First-principles data

## RbScS2 in No. 166
mBJ results
calculated min. direct gap: 3.287 eV

## zinc-blende GaAs in F-43m, at 2 GPa
r2SCAN meta-GGA results
calculated min. direct gap: 1.174 eV
experimental value: GaAs (F-43m) at ambient pressure: band gap = 1.42 eV (300 K, bulk)

## delta-GaSe in P63mc
DFT-LDA results
calculated min. direct gap: 0.732 eV
experimental value: GaSe (P63mc): band gap = 3.5 eV (film, 1 layer, 77 K, scanning tunnelling spectroscopy)

## wurtzite mercury(II) sulfide, lattice fixed to that of CdS
mBJ results
calculated min. direct gap: 0.772 eV
experimental value: unstrained HgS (P3221): band gap = 2.27 eV (roughly, an optical gap, at an unstated temperature)

## cubic BaF2 in Fm-3m
HSE06@PBE results
calculated min. direct gap: 9.079 eV
experimental value: smallest direct gap = 11.0 eV (far-UV reflectance)

## In2GaAlO6 in P-6m2, +2% uniaxial strain along [0001]
DFT (PBEsol) results
calculated min. direct gap: 1.733 eV

## t-hafnium(IV) oxide
optB88-vdW results
calculated min. direct gap: 4.658 eV
experimental value: HfO2 (monoclinic, P21/c): smallest direct gap = 5.61 eV (powder, 300 K, diffuse reflectance)

## zinc-blende BP in F-43m, +1.2% uniaxial strain along [111]
GW (G0W0 from PBEsol) results
calculated min. direct gap: 4.104 eV
experimental value: BP (F-43m): smallest direct gap = 4.25 eV (film, photo- and electroreflectance)

## KTcSe4 in No. 88
B3LYP results
remark: doubtful
calculated min. direct gap: 0.991 eV

## sodium azide in No. 166, +3% uniaxial strain parallel to [11-20]
PBEsol+D3(BJ) results
remark: doubtful: the cells may differ in a second way, such as a distortion that only some of them made, so their differences needn't come from the stated change
calculated min. direct gap: 4.473 eV

## zirconium disulphide in No. 164, (0001)-plane biaxial strain: -1.5%, cell clamped out of plane
PBE+D3(BJ) results
calculated min. direct gap: 1.395 eV

## Ga2TeSe, sheet
HSE06 hybrid DFT results
calculated min. direct gap: 2.062 eV

## TeO2 in P43212
PBE+D3 results
calculated min. direct gap: 2.992 eV
experimental value: smallest direct gap = 3.79 eV (alpha-TeO2 (paratellurite), powder, diffuse reflectance spectroscopy)

## alpha-tin(II) oxide in No. 129, atomically thin sheet, layer count 2
DFT-LDA results
calculated min. direct gap: 2.116 eV
experimental value: bulk SnO (P4/nmm): smallest direct gap = 2.5 eV

## GaAl2N3 in No. 36, (001)-plane biaxial strain: -2.4%, cell clamped out of plane
PBEsol+D3(BJ) results
calculated min. direct gap: 3.755 eV
experimental value: GaAl2N3 (alloy, P63mc): band gap = 4.87 eV (film, optical transmittance and reflectance)

## ordered Ge0.875Si0.125 in No. 156
r2SCAN meta-GGA results
calculated min. direct gap: 0.371 eV